DFT results

With r2SCAN+rVV10, we obtain for La8Ir3PTe3 (space group #166) a formation energy relative to the convex hull of 94 meV atom⁻¹, an E_coh per atom of 5.76 eV per atom, a calculated density of 7.33 g/cm³ and a formation energy with SOC of -1.234 eV per atom.
With r2SCAN meta-GGA, we obtain for aluminium titanate (space group #36) a d_NN(Al–O) of 1.82 Å and a d_NN(Ti–O) of 1.82 Å.
With optB86b-vdW, we obtain for NaLiMgTe2 (space group #156) a calculated density of 3.68 g/cm³.
Calculations on Y3Ni (space group #62) with r2SCAN meta-GGA yield a total magnetic moment per atom of 0.18 μB per atom.
With r2SCAN meta-GGA, we obtain for half-Heusler ScPdSb (space group #216) (for T = 300 K) an ω at 50% κ_ph accumulation of 65 cm-1 and an ω at 90% κ_ph accumulation of 117 cm-1.
With r2SCAN meta-GGA, we obtain for MgNb5Ru6 (space group #71) a ρλ figure of merit along the worst transport axis of 22.1 ×10⁻¹⁶ Ω m².
With HSE06 hybrid DFT, we obtain for a Zr substitutional on La in hexagonal lanthana (remark: shallow levels aren't counted) a highest stable charge state q_max of 1 e and a lowest stable q of -1 e.
With r2SCAN with HSE06 band edges, we obtain for a B vacancy defect in Sr3(BO3)P (space group #194) (at the defect's most favorable μ limit) (remark: further charges may be stable) a charge-state +1 formation energy (E_F at the VB maximum) of 7.94 eV, a charge-state 0 formation energy (E_F at the VB maximum) of 8.23 eV, a charge-state -1 formation energy (E_F at the VB maximum) of 8.42 eV, a charge-state -2 formation energy (E_F at the VB maximum) of 9.55 eV and a charge-state -3 formation energy (E_F at the VB maximum) of 11.16 eV.
With r2SCAN with the coupling to phonons, we obtain for hexagonal pentatitanium trisilicide (spin-orbit: if heavy) an electronic heat capacity coefficient calculated with r2SCAN, after any correction for spin-orbit interaction of 10.85 mJ/(mol K²).
Calculations on C7H7BrO (space group #4) with r2SCAN+rVV10 yield an average Bader volume per C atom of 10.6 Å³, an average Bader volume per H atom of 5.9 Å³, an average Bader volume per O atom of 16.6 Å³ and an average Bader volume per Br atom of 33.8 Å³.
With r2SCAN meta-GGA, we obtain for ZrZnAl2 (space group #123) a stiffness matrix element C11 of 222 GPa, a stiffness matrix element C12 of 60.9 GPa, a stiffness matrix element C13 of 55.0 GPa, a stiffness matrix element C33 of 221 GPa, a stiffness matrix element C44 of 85.6 GPa and a stiffness matrix element C66 of 94.6 GPa.
Calculations on CsAs4O6Br (space group #191) with r2SCAN+rVV10 yield an average Bader volume per Cs atom of 35.0 Å³, an average Bader volume per As atom of 15.7 Å³, an average Bader volume per O atom of 15.4 Å³ and an average Bader volume per Br atom of 36.1 Å³.
Calculations on a (001)-oriented film of Lu2ZrO5 (approximately 11 Å thick, indexed in the ordered unit cell, with Y on the outermost Lu sites) with HSE12s+SOC yield an E_vac − E_VBM of 5.57 eV.
Calculations on amorphous zirconium-hafnium-phosphorus (53 at.% Zr, 34 at.% Hf and 13 at.% P) with r2SCAN meta-GGA (remark: a learned potential made the glass; some cells are partly ordered; this method failed its lab check) yield a total thermal conductivity κ_tot at 100 K of 1.75 W m⁻¹ K⁻¹, a total thermal conductivity κ_tot at 150 K of 2.47 W m⁻¹ K⁻¹, a total thermal conductivity κ_tot at 200 K of 3.18 W m⁻¹ K⁻¹, a total thermal conductivity κ_tot at 250 K of 3.88 W m⁻¹ K⁻¹, a total thermal conductivity κ_tot at 400 K of 6.01 W m⁻¹ K⁻¹ and a total thermal conductivity κ_tot at 500 K of 7.45 W m⁻¹ K⁻¹.
As measured, Rb2CeO3 (high-temperature, α-NaFeO2 type, R-3m) has a density of 4.94 g/cm³ (powder). With r2SCAN meta-GGA, we obtain for Rb2CeO3 (space group #12) a formation energy relative to the convex hull of 0.0 meV atom⁻¹, an E_coh per atom of 4.90 eV per atom and a calculated density of 5.18 g/cm³.
With DD-RSH-CAM, we obtain for a Si substitutional on Al in YAl3N4 (space group #8) (crystallographic site 2a located at 0.24, 0, 0.89) a (+1/−1) thermodynamic transition level above the valence band edge of 3.95 eV and a (+1/−1) thermodynamic transition level below the conduction band edge of 0.35 eV.
Calculations on Ca2Ni4AlSi3 (space group #115) with r2SCAN meta-GGA yield a stiffness matrix element C11 of 187 GPa, a stiffness matrix element C12 of 59.3 GPa, a stiffness matrix element C13 of 97.5 GPa, a stiffness matrix element C33 of 162 GPa, a stiffness matrix element C44 of 64.6 GPa and a stiffness matrix element C66 of 43.5 GPa.
With SevenNet-0 (machine-learned potential), we obtain for Ga2Al3PN4 (space group #160) a lowest zone-center optical phonon frequency (negative if imaginary) of 78.37 cm-1.
Calculations on MgZnSiO4 (space group #146) with r2SCAN meta-GGA yield a B_0 of 127 GPa.
Calculations on GeO2N (space group #6) with r2SCAN and r2SCAN+rVV10 yield a maximum Pockels coefficient r_max of 1.16 pm/V, a max. electro-optic FOM (n³r) of 5.02 pm/V and a maximum electro-optic figure of merit n³r/ε (ε along the field) of 1.18 pm/V.
Measurements on MgAlBO4 (Pnma) find a volume of 8.66 Å³/atom (diffraction). With r2SCAN meta-GGA, we obtain for sinhalite (MgAlBO4) a volume of 8.7 Å3/atom.
Calculations on ordered AlAs0.75Sb0.25 (space group #160) with PET-MAD-S 1.6 (machine-learned potential) yield a lowest zone-center optical phonon frequency (negative if imaginary) of 49.96 cm-1.
With r2SCAN meta-GGA, we obtain for V2WCr (space group F-43m) a vanadium 3d density of states at the Fermi energy per eV per vanadium atom of 1.12, a tungsten 5d density of states at the Fermi energy per eV per tungsten atom of 0.40 and a chromium 3d density of states at the Fermi energy per eV per chromium atom of 0.76.
Calculations on CaEuAuBi (space group #216) with r2SCAN+rVV10 yield a magnitude of the spin contribution to the europium magnetic moment in the presence of SOC of 6.84 μ_B and a net μ_spin (SOC) of 6.99 μB per formula unit.